DFT results

According to r2SCAN meta-GGA, Zr6CuSe2 [P-62m] has a bulk modulus of 124 GPa. At the r2SCAN meta-GGA level, Ba2Mg3H10 [C2/m] shows a bulk modulus of 41 GPa. At the PBE+D3 level, LiN3 [C2/m] shows a bulk modulus of 39 GPa. As measured, LiN3 (C2/m) has a bulk modulus of 19.1 GPa (equation of state). According to SevenNet-l3i5 (machine-learned potential), Ba2ZrPbO6 [Fm-3m] has a bulk modulus of 135 GPa. According to r2SCAN+D4, chalcopyrite-type zinc silicon diphosphide has a bulk modulus of 96 GPa. As measured, ZnSiP2 (I-42d) has a bulk modulus of 97.5 GPa (powder). According to r2SCAN meta-GGA, Mn4Co2GeSi [P-4m2] has a bulk modulus of 136 GPa. At the r2SCAN+rVV10 level, YIn2Bi [P4/mmm] shows a bulk modulus of 59 GPa. According to PET-OMat-S (machine-learned potential), HfNi4Ag [F-43m] has a bulk modulus of 176 GPa. According to r2SCAN meta-GGA, LiNbO3-type zinc tin trioxide [R3c] has a bulk modulus of 195 GPa. According to PET-MAD-S 1.6+D3(BJ) (machine-learned potential), Sr2ScAgF8 [I4/mmm] has a bulk modulus of 87 GPa. According to MACE-MPA-0 (machine-learned potential), Ni2Zn2Ge [P-3m1] has a bulk modulus of 120 GPa. According to r2SCAN meta-GGA, Y2RuIrIn [Imm2] has a bulk modulus of 115 GPa.